DFT results

When C₁₀H₈I₂N₂Pt (No. 15) (at 1 GPa) is calculated with HSE06+D3, the calculated electronic band gap is 2.48 eV.
We ran r2SCAN+rVV10 on C₃H₃O₃N₃ (No. 15) and found that its calculated electronic band gap is 5.25 eV.
When ordered CdS₀.₈Se₀.₂ (No. 87) (+2% uniaxial strain along [001]) is calculated with TM, the calculated electronic band gap is 0.33 eV.
When the (112̄0) surface of ZrAuCu (No. 187) (11.2 Å film) is calculated with hybrid DFT (HSE06), the calculated electronic band gap is 0.00 eV.
We ran DFT (r2SCAN) on Pt₂NiGe (No. 140) and found that its calculated electronic band gap is 0.00 eV.
When Fr₂UF₈ (No. 139) is calculated with r2SCAN+U, the calculated electronic band gap is 3.52 eV.
When ScZnAlO4 (Imma) is calculated with hybrid DFT (HSE06), the calculated electronic band gap is 5.17 eV.
We ran hybrid DFT (HSE06) on MnTe₃ (No. 14) and found that its calculated electronic band gap is 0.00 eV.
When AlVO₄ (No. 13) is calculated with hybrid DFT (HSE06), the calculated electronic band gap is 2.92 eV.
We ran hybrid DFT (HSE06) on Na₃LaAs₂ (No. 164) and found that its calculated electronic band gap is 1.46 eV.
When Ti3Zn2O (P4132) is calculated with DFT (r2SCAN), the calculated electronic band gap is 0.00 eV.
When Ba₃Pr₂UAs₆ (No. 12) is calculated with r2SCAN+rVV10 (remark: 4f levels left out), the calculated electronic band gap is 0.60 eV.
We ran DFT (r2SCAN) on Nd₃GeN (No. 221) and found that its calculated electronic band gap is 0.00 eV.
When 1T-HfSe₂ (+3% shear strain between [1-100] and [0001]) is calculated with r2SCAN+D3(BJ), the calculated electronic band gap is 0.78 eV. As measured, unstrained HfSe2 (P-3m1) has a band gap of 1.31 eV (20 K, transmittance and thermoreflectance).
When Fe₃OF₅ (No. 12) is calculated with hybrid DFT (HSE06), the calculated electronic band gap is 1.59 eV.
When Na₂CaTa₂Nb₂O₈ (No. 38) is calculated with hybrid DFT (HSE06), the calculated electronic band gap is 2.09 eV.